Computed values

Calculations on Cl4 Fe1 Na2 (space group Pbam, #55) with r2SCAN+U+rVV10 yield a largest altermagnetic splitting of 0.06 eV, a mean altermagnetic splitting of 0.006 eV and a lead of the best altermagnetic order over the best other of 0.2 meV per magnetic atom.

When MgCu2 (Fd-3m) is measured, the Debye temperature is 332 K (C15). With DFT (PBEsol), we obtain for MgCu2 (space group Fd-3m) a Poisson's ratio (Hill average) of 0.297, a longitudinal speed of sound in a polycrystal of 5.326 km/s, a transverse speed of sound in a polycrystal of 2.861 km/s and an elastic Debye temperature of 395.1 K.

With r2SCAN meta-GGA, we obtain for B2 Co1 Re6 (space group Pbcn, #60) a density of 18.33 g/cm³, an energy above competing phases of 106 meV/atom, a cohesive energy of 7.02 eV/atom and a states at Fermi level of 0.64 per eV per atom.

Calculations on KNaAl2O(BO3)2 (space group C2) with r2SCAN meta-GGA (remark: without LO-TO splitting) yield a highest zone-center phonon frequency of 1297 cm⁻¹.

Calculations on Ge1 Hf1 O4 (space group Cmmm, #65) with DFT (PBE) yield a static dielectric constant of 22.

Experiment gives VO (rock-salt, Fm-3m) a density of 5.758 g/cm³ (287 K). Calculations on VO (space group Cm) with r2SCAN+U yield a density of 5.53 g/cm³ and an energy above competing phases of 31 meV/atom.

With r2SCAN+rVV10, we obtain for Au1 Rb1 Se1 (space group Cmcm, #63) a density of 6.40 g/cm³.

Calculations on Ti3In (space group Pm-3n) with anisotropic Eliashberg theory in r2SCAN yield a superconducting temperature by anisotropic Eliashberg theory in r2SCAN of 3.1 K.

With a learned potential, harmonic, on a structure that the potential relaxed and DFT didn't, we obtain for Ga1 H2 I2 N1 (space group C222$_{1}$, #20) a lowest optical phonon at Γ (negative if imaginary) by a learned potential of -5 cm⁻¹, a highest phonon at Γ without the LO shift by a learned potential of 3428 cm⁻¹, a lowest phonon among the waves that double the cell (negative if imaginary) by a learned potential of -15 cm⁻¹, a most imaginary phonon (negative, or 0 if there is none) by a learned potential of -15 cm⁻¹ and a top of the phonon spectrum by a learned potential of 3432 cm⁻¹.

Calculations on BaLa2ThO6 (space group P-3m1) (temperature: 300) with Boltzmann equation in PET-MAD, on a structure that the potential relaxed and DFT didn't yield a mean lattice thermal conductivity at 300 K by the Boltzmann equation in a learned potential of 2.64 W/(m K), a lattice thermal conductivity in its best direction at 300 K by the Boltzmann equation in a learned potential of 2.94 W/(m K), a lattice thermal conductivity in its worst direction at 300 K by the Boltzmann equation in a learned potential of 2.02 W/(m K), a ratio of the best direction's lattice thermal conductivity to the worst's at 300 K by the Boltzmann equation in a learned potential of 1.46, a mean lattice thermal conductivity with one isotope of each element at 300 K by the Boltzmann equation in a learned potential of 2.64 W/(m K) and a mean width of the phonons, as a share of their frequency, at 300 K by the Boltzmann equation in a learned potential of 4.3 %.

With r2SCAN meta-GGA, we obtain for C2 U1 W1 (space group Pnma, #62) a net magnetic moment of 0.0 μB per atom.

With r2SCAN meta-GGA, we obtain for antifluorite Mg2Sn (space group Fm-3m) (at 1 GPa) a lowest optical phonon at the zone centre (negative if imaginary) of 200.8 cm⁻¹.

Calculations on Ag5 Ge2 Li1 (space group Pm, #6) with DFT (PBEsol) yield a volume of 16 Å³ per atom.

Calculations on Ag2 As1 O6 V1 (space group P-1, #2) with r2SCAN+rVV10 yield a net magnetic moment of 0.0 μB per atom.

Calculations on Ca1 Cl1 H1 (space group P-6m2, #187) with r2SCAN, static, by perturbation theory yield a powder-averaged static d of 1.40 pm/V and a largest static d for like polarisations of 2.03 pm/V.

With r2SCAN+rVV10 with independent particles and HSE06's gap, where absorption reaches 1 per μm, we obtain for K2AuBi (space group Cmcm) (gap: HSE06, wavelength: 589, thickness: 500) (remark: by direct transitions alone, 0.35 eV above the indirect gap) a photon energy at which absorption reaches 1 per μm of 1.80 eV.

With DFT (PBEsol), we obtain for Ca2 H9 Na1 Rh2 (space group P-3m1, #164) a volume of 10 Å³ per atom.

With PBEsol+DMFT at 600 K, paramagnetic, we obtain for La2MnGaO6 (space group P21/c) (double counting: following, kelvin: 600) a gap of the paramagnet by DMFT of 1.1 eV, a paramagnet's largest lasting local moment along one axis by DMFT of 3.9 μB and a largest instantaneous local moment along one axis by DMFT of 3.97 μB.

Calculations on Ge3 Sc1 Y3 (space group R3c, #161) with r2SCAN, from the Fermi surface yield a mean plasma frequency of 0.62 eV.

With r2SCAN meta-GGA, we obtain for Fe3 Pd1 Ti4 (space group Im-3m, #229) a density of 6.84 g/cm³, an energy above competing phases of 46 meV/atom, a cohesive energy of 4.87 eV/atom and a states at Fermi level of 0.81 per eV per atom.

Calculations on Na7 S6 Sb1 (space group R3, #146) (gap: HSE06, wavelength: 480, thickness: 500) with r2SCAN with independent particles and HSE06's gap, at long wavelengths yield a long-wave refractive index by independent particles of 1.95 and a long-wave birefringence by independent particles of 0.016.

With DFT (PBE), we obtain for Ce1 Ir2 Si1 (space group I4$_{1}$/amd, #141) a largest atomic moment of 0.42 μB, a magnetisation of 0.07 T, a size of the spin polarisation at Fermi level of 58 % and a lead of parallel spins over the best other order of 1 meV per magnetic atom.

Calculations on Ba1 Na1 Rh1 Si1 (space group P4/nmm, #129) with r2SCAN+rVV10 yield a density of 4.01 g/cm³, an energy above competing phases of -47 meV/atom, a cohesive energy of 4.15 eV/atom and a states at Fermi level of 0.20 per eV per atom.

With PBEsol, harmonic, we obtain for Pt1 Rh1 Sn1 (space group Pnma, #62) (element: Sn) a lowest optical phonon at Γ (negative if imaginary) by PBEsol of 50 cm⁻¹, a highest phonon at Γ without the LO shift by PBEsol of 216 cm⁻¹, a lowest phonon among the waves that double the cell (negative if imaginary) by PBEsol of 29 cm⁻¹, a most imaginary phonon (negative, or 0 if there is none) by PBEsol of 0 cm⁻¹, a top of the phonon spectrum by PBEsol of 217 cm⁻¹ and a mean phonon frequency by PBEsol of 127 cm⁻¹.

Calculations on Ca1 Os4 P4 Th1 (space group P4/mmm, #123) with r2SCAN meta-GGA yield a density of 11.56 g/cm³, an energy above competing phases of 68 meV/atom, a cohesive energy of 6.17 eV/atom and a states at Fermi level of 0.33 per eV per atom.

With r2SCAN meta-GGA, we obtain for KBaNiGe (space group Cmcm) a density of 3.30 g/cm³, a cohesive energy of 3.22 eV/atom and a states at Fermi level of 0.689 per eV per atom.

In experiments on PbF2 (Fm-3m), the band gap is 5.84 eV (298 K, reflectance). With GW (G0W0@PBE), we obtain for PbF2 (space group Fm-3m) a calculated band gap of 6.2 eV.

With r2SCAN+U, we obtain for Ba2 Ir1 Ni1 O6 (space group P6$_{3}$mc, #186) a largest atomic moment of 1.66 μB, a magnetisation of 0.00 T and a lead of parallel spins over the best other order of -25 meV per magnetic atom.

With r2SCAN+rVV10, we obtain for CAs2O5 (space group P213) a net magnetic moment of 0.0 μB per atom.

With optB86b-vdW, we obtain for ordered GaTe$_{0.25}$Se$_{0.5}$S$_{0.25}$ (space group P3m1, #156) (0% unlike-species pairs, P3m1 ordering) (remark: doubtful: it includes the strain energy of another functional's geometry) an energy relative to the P3m1 order with 25% unlike pairs of -0.001 meV/atom.

With AM05, we obtain for As1 Li1 Se2 (space group Cm, #8) a mean electron effective mass of 0.09 electron masses.

With DFT (PBE), we obtain for LuCu2Si2 (space group I4/mmm) a volume of 15 Å³ per atom.